Calculated properties

compound	space group	system	functional	remark	result	expt.
tetragonal Th-Tl compound Th2Tl	I4/mcm, tetragonal	-	r²SCAN with the coupling to phonons	-	electronic specific heat coefficient γ calculated with r2SCAN 7.71 mJ/(mol K²)	-
tetragonal Rh-Ir-Al compound RhIrAl2	P4/mmm, tetragonal	-	DFT (PBEsol)	-	bulk modulus B_0 230 GPa	-
tetragonal magnesium zinc oxide (MgZnO2)	I4_1/amd, tetragonal	-	DFT (PBEsol)	-	E_f -2.11 eV/atom	-
cubic perovskite CsHgF3	Pm-3m	-	DFT (r2SCAN)	-	ρ_calc 6.72 g/cm³; signed distance to the hull of all other phases (positive above) -32 meV per atom; cohesive energy (E_coh) 2.96 eV/atom	-
tetragonal zirconium telluride (Zr3Te2)	I4/mmm, tetragonal	-	r²SCAN+rVV10	-	cell volume per atom 25.6 Å^3/atom	-
monoclinic potassium thorium oxide (K2ThO3)	C2/m, monoclinic	-	DFT (r2SCAN)	-	ρ_calc 5.34 g/cm³; signed distance to the hull of all other phases (positive above) -85 meV per atom; cohesive energy (E_coh) 5.50 eV/atom	K2ThO3 (monoclinic, Li2TiO3 type, C2/c): density = 5.4 g/cm³ (experimental density)
hexagonal Cs3ThO3I	P6_3/m, hexagonal	-	hybrid DFT (HSE06)	-	calculated electronic band gap 2.95 eV	-
tetragonal gallium aluminum phosphide (Ga2AlP3)	I-4m2, tetragonal	-	hybrid DFT (HSE06)	-	calculated electronic band gap 2.28 eV	-
monoclinic iron hafnium tantalum oxide (FeHf2Ta3O13)	Cm, monoclinic	-	DFT (PBE)	-	E_f -2.80 eV/atom	-
hexagonal Ca-Ni-Zn compound CaNi3Zn2	P-62m, hexagonal	-	DFT (r2SCAN)	-	net magnetization 0.00 μB per atom	-
rhombohedral potassium ruthenium oxide (KRuO3)	R-3, rhombohedral	-	DFT (r2SCAN)	-	net magnetization 0.20 μB per atom	-
monoclinic Ta2Se3S2	C2/m, monoclinic	-	DFT (LDA)	-	DOS near E_F (about ±0.4 eV) 0.317 states/eV per atom	-
NiMo	Pm-3m	-	DFT (PBEsol)	-	E_f 0.28 eV/atom	-
rhombohedral copper rhodium oxide (CuRhO2)	R-3m, rhombohedral	-	DFT (PBEsol)	-	minimum optical phonon frequency ω_min at the Γ point (imaginary modes negative) 60.59 cm-1	-
tetragonal Sr-Pd-In compound SrPd2In2	I4/mmm, tetragonal	-	r²SCAN, for the best-conducting or the mean polarisation	-	ħω_p of the lowest plasmon (most conductive polarisation or polarisation average) 10.33 eV	-
monoclinic cobalt iron oxide (Co2FeO6)	C2/m, monoclinic	-	DFT (r2SCAN)	the magnetic order is undecided	site magnetic moment (max.) 1.93 μ_B; saturation magnetic polarisation J_s 0.00 T; absolute spin polarisation at the Fermi level 0.0 %; magnetic energy difference ΔE = E_other − E_FM (lowest-energy other order) -2.2 meV per magnetic atom	-
monoclinic K-Au-Cd-Sn compound K3AuCd2Sn2	C2/m, monoclinic	-	r²SCAN+rVV10	-	cell volume per atom 32.2 Å^3/atom	-
orthorhombic AgC4N3	Ima2, orthorhombic	-	DD-r²SCANH with spin-orbit coupling	-	calculated electronic band gap 6.21 eV	-
monoclinic potassium nitride (KN3)	C2/m, monoclinic	gap: HSE06, wavelength: 589, thickness: 500	r²SCAN with independent particles and HSE06's gap, at 589 nm	-	n at 589 nm (for ħω < direct E_g) 1.76; Δn at 589 nm (for hν < direct E_g) 0.828	-
AgNO3·H2O	C2	-	DFT (r2SCAN)	-	cell volume per atom 11.5 Å^3/atom	-
zinc-blende CdTe	F-43m, cubic	biaxial ε_∥ = +1.5%, (001) plane	hybrid DFT (HSE06)	-	calculated minimum direct band gap 1.493 eV	unstrained CdTe (F-43m): band gap = 1.4 eV (298 K, direct)
tetragonal strontium niobium molybdenum oxide (Sr2NbMoO6)	I4/m, tetragonal	-	r²SCAN+U	-	site magnetic moment (max.) 1.62 μ_B; saturation magnetic polarisation J_s 0.00 T; magnetic energy difference ΔE = E_other − E_FM (lowest-energy other order) -62 meV per magnetic atom	-
2H-CdI2	-	-	r²SCAN+D4	-	cell volume per atom 36.6 Å^3/atom	CdI2 (P3m1): volume = 35.47 Å³/atom (diffraction)
hexagonal La2O3	-	at p = 4 GPa	vdW-DF-cx	-	cell volume per atom 15.7 Å^3/atom	La2O3 (Ia-3) at ambient pressure: volume = 18.62 Å³/atom (diffraction)